Calculated properties

Compound, Symmetry, System, Method, Remark, Result, observed
Nb2WTaC4, Cm, -, DFT (PBEsol), -, electronic DOS in a window of about ±0.2 eV centered on the Fermi energy 0.645 states/eV per atom; Hill shear modulus 161.8 GPa; VRH-averaged elastic modulus E 415.0 GPa; Poisson's ratio from the Hill-averaged bulk and shear moduli 0.282; longitudinal sound velocity v_l (polycrystalline) 6.888 km s⁻¹; v_t (polycrystal) 3.794 km s⁻¹, -
PdNbTaTe6, "Cm, No. 8", -, rVV10, -, electronic DOS in a window of about ±0.2 eV centered on the Fermi energy 0.307 states/eV per atom, -
WVNbTa, "F-43m, No. 216", -, DFT (r2SCAN), -, electronic DOS in a window of about ±0.2 eV centered on the Fermi energy 1.157 states/eV per atom; ⟨v_F⟩ 5.205 10⁵ m/s; ħω_p (directional average) 7.800 eV; (ρλ)_avg over directions 4.927 10⁻¹⁶ Ω m², -
IrV4, "C2/m, No. 12", -, DFT (LDA), -, electronic DOS in a window of about ±0.2 eV centered on the Fermi energy 0.729 states/eV per atom, -
Pd4MnTi3, "P4/mmm, No. 123", -, r2SCAN+rVV10, -, electronic DOS in a window of about ±0.2 eV centered on the Fermi energy 0.559 states/eV per atom, -
CaMg2Cu4, -, "(100) film, about 13 Å thick (on the ordered crystal's own axes), with Ag for the outermost Cu", MS-B86bl, -, electronic DOS in a window of about ±0.2 eV centered on the Fermi energy 0.417 states/eV per atom, -
molybdenum diphosphide (MoP2), "C2/m, No. 12", -, PBEsol+SOC, -, electronic DOS in a window of about ±0.2 eV centered on the Fermi energy 0.241 states/eV per atom, -
Co4Cu3Ge2, "P-3m1, No. 164", -, MS0, -, electronic DOS in a window of about ±0.2 eV centered on the Fermi energy 0.629 states/eV per atom; spin polarization around the Fermi energy -33.62 %; highest spin moment of any atom 1.536 μB, -
CuAgPd, "P3m1, No. 156", -, DFT (LDA), -, electronic DOS in a window of about ±0.2 eV centered on the Fermi energy 0.392 states/eV per atom; ⟨v_F⟩ 7.629 10⁵ m/s, -
Ca2SrSi, "P4/mmm, No. 123", -, DFT (r2SCAN), doubtful, electronic DOS in a window of about ±0.2 eV centered on the Fermi energy 0.771 states/eV per atom, -
Al3RhRu3Nb, "Amm2, No. 38", -, DFT (PBEsol), -, electronic DOS in a window of about ±0.2 eV centered on the Fermi energy 0.313 states/eV per atom; Hill shear modulus 117.0 GPa; VRH-averaged elastic modulus E 300.3 GPa; Poisson's ratio from the Hill-averaged bulk and shear moduli 0.284; longitudinal sound velocity v_l (polycrystalline) 6.657 km s⁻¹; v_t (polycrystal) 3.656 km s⁻¹, -
Zn2LaMg2, "I4/mmm, No. 139", "-3% biaxial strain in the (110) plane, other dimensions held", TM, -, electronic DOS in a window of about ±0.2 eV centered on the Fermi energy 0.848 states/eV per atom; elastic strain energy 19.12 meV/atom; mean in-plane stress σ_∥ (positive = tensile) -4.598 GPa, -
NiMg2Si, "P6_3/mmc, No. 194", -, DFT (r2SCAN), -, electronic DOS in a window of about ±0.2 eV centered on the Fermi energy 0.326 states/eV per atom, -
Sc2ZrN3, P-3m1, -, WC, -, electronic DOS in a window of about ±0.2 eV centered on the Fermi energy 0.177 states/eV per atom, -
ZnAu4Al3, "P4/mmm, No. 123", -, GAM, -, electronic DOS in a window of about ±0.2 eV centered on the Fermi energy 0.302 states/eV per atom, -
L12 Sn3U, -, -, DFT (LDA), not the ground state, electronic DOS in a window of about ±0.2 eV centered on the Fermi energy 1.660 states/eV per atom; ⟨v_F⟩ 2.136 10⁵ m/s, -
Mo3NbTaTi, "Cmm2, No. 35", -, rev-vdW-DF2, -, electronic DOS in a window of about ±0.2 eV centered on the Fermi energy 0.948 states/eV per atom, -
PbPt5P, "P4/mmm, No. 123", "+2.4% biaxial strain in the (110) plane, other dimensions held", r2SCAN+rVV10, -, electronic DOS in a window of about ±0.2 eV centered on the Fermi energy 0.342 states/eV per atom; elastic strain energy 24.95 meV/atom; mean in-plane stress σ_∥ (positive = tensile) 9.554 GPa, -
Y3As2Bi, "P-3m1, No. 164", -1.6% biaxial strain in the (0001) plane, DFT (r2SCAN), -, electronic DOS in a window of about ±0.2 eV centered on the Fermi energy 0.184 states/eV per atom; elastic strain energy 5.686 meV/atom; mean in-plane stress σ_∥ (positive = tensile) -2.078 GPa, -
Ti2YN3, "I4/mmm, No. 139", at 4.5 GPa, revTPSS, -, electronic DOS in a window of about ±0.2 eV centered on the Fermi energy 0.393 states/eV per atom, -
Nb6Si2BC, "C2/m, No. 12", on the lattice of Zr6Si2BC, DFT (PBEsol), -, electronic DOS in a window of about ±0.2 eV centered on the Fermi energy 0.536 states/eV per atom, -
Au3Ba, "R-3m, No. 166", -, vdW-DF-cx, -, electronic DOS in a window of about ±0.2 eV centered on the Fermi energy 0.295 states/eV per atom, -
beta-erbium dihydride, "Fm-3m, No. 225", -, DFT (r2SCAN), -, electronic DOS in a window of about ±0.2 eV centered on the Fermi energy 2.225 states/eV per atom; ⟨v_F⟩ 0.553 10⁵ m/s; spin polarization around the Fermi energy -89.79 %; highest spin moment of any atom 2.675 μB, "ordered moment 2.75 μB (powder, for Er, 166Er Mössbauer hyperfine field)"
rock-salt mercuric selenide, -, at 1.5 GPa, DFT (r2SCAN), -, electronic DOS in a window of about ±0.2 eV centered on the Fermi energy 0.493 states/eV per atom; ⟨v_F⟩ 6.304 10⁵ m/s, -